DFT results

crystal; space group; system; method; remark; result; lab value
Ti2Tl; I4/mmm, no. 139; -; rSCAN; -; volume 18.7 Å³/atom; -
BaCo2NbN3; Pm, no. 6; -; r2SCAN meta-GGA; -; formation energy -0.60 eV/atom; -
Zn3CdO8; R-3; -; HSE06 hybrid DFT; -; "highest zone-centre vibration of the computed cell 963.7 cm⁻¹; energy of mixing from ZnO2 and CdO2 in the Pa-3 structure 22.05 meV/atom"; -
LiAlW2Si3N8; P63/mmc, no. 194; -; HSE06 hybrid DFT; -; computed band gap 2.59 eV; -
SrCaAlNbO6; F-43m, no. 216; -; DFT (PBEsol); doubtful; hole mass (harmonic mean over directions) 1.133 m_e; -
Er5Ni3Al3Ge4; Pmmn, no. 59; -; r2SCAN meta-GGA; -; "mean Bader basin volume (Er) 15.7 Å³; mean Bader basin volume (Ni) 18.1 Å³; mean Bader basin volume (Al) 13.6 Å³; mean Bader basin volume (Ge) 23.9 Å³"; -
Sc5Si3/Si(001) stack, with Bi segregation; -; -; r2SCAN meta-GGA; -; interface energy 0.93 J/m²; -
Al0.5625Ga0.4375As0.9375Sb0.0625/In0.3125Al0.125Ga0.5625As on GaAs(001); -; -; HSE06+SOC; -; "electron barrier from the first layer into the second -0.456 eV; hole barrier from the first layer into the second -0.237 eV; computed first layer's gap 1.784 eV; computed second layer's gap 1.091 eV"; -
LiNi7; Fm-3m, no. 225; -; AM05; -; volume 10.3 Å³/atom; -
Au3Sn2Ge2; C2/m, no. 12; 119Sn Mössbauer effect; r2SCAN meta-GGA; -; "isomer shift against CaSnO3 or SnO2 (Sn) 2.72 mm/s; quadrupole splitting (Sn) -1.05 mm/s; field gradient Vzz (Sn) 12.5 ×10²¹ V/m²; field gradient's asymmetry (Sn) 0.31"; -
P3121 GeO2(10-10) on I-42d CuBS2(103); -; -; r²SCAN+rVV10 with HSE06 band edges; -; "valence offset (film less substrate) -2.32 eV; conduction offset (film less substrate) 0.371 eV"; -
Ca2Pt4AlGe3; P-4m2, no. 115; -; r2SCAN meta-GGA; -; "unscreened plasma energy of free electrons 4.48 eV; least unscreened plasma energy over polarisations 2.96 eV; lowest plasmon 15.03 eV; plasmonic quality −ε1/ε2 at 633 nm 0.78; sunlight absorbed by an opaque piece 36 %; daylight through a 10 nm film 39 %"; -
In2GaN3; P-4m2; -; HSE06 hybrid DFT; -; "lattice constant a 3.398 Å; lattice constant c 14.55 Å; density 6.749 g/cm³; mean distance to the nearest neighbour 2.064 Å"; -
CaBiGaTiO6; Pc, no. 7; -; r²SCANh, of the electrons alone, at long wavelengths; -; "birefringence 0.050; refractive index 2.323"; -
Ga; P-1, no. 2; -; r2SCAN meta-GGA; -; volume 18.1 Å³/atom; Ga (Cmcm): volume 18.63 Å³/atom (220 K, diffraction)
Pd(AsF6)2; P-1; electrons; r²SCAN+SOC; "The undoped crystal's own electrons and holes change the coefficient by 10 μV/K or more up to 10¹⁸ per cm³ at 600 K and up to 10¹⁹ at 900 K, and the second set's often at heavier doping and lower temperature too. Those values hang on the gap, and on giving electrons and holes the same relaxation time. r2SCAN usually makes a gap too narrow. HSE06 gives these bands a gap of 2.97 eV; The electrons are so heavy that they may hop rather than move in bands, which the calculation assumes"; "Seebeck coefficient at 600 K (doping 1e+18 per cm³) -770 μV/K; Seebeck coefficient at 600 K (doping 1e+19 per cm³) -593 μV/K; Seebeck coefficient at 600 K (doping 1e+20 per cm³) -395 μV/K; Seebeck coefficient at 600 K (doping 1e+21 per cm³) -191 μV/K"; -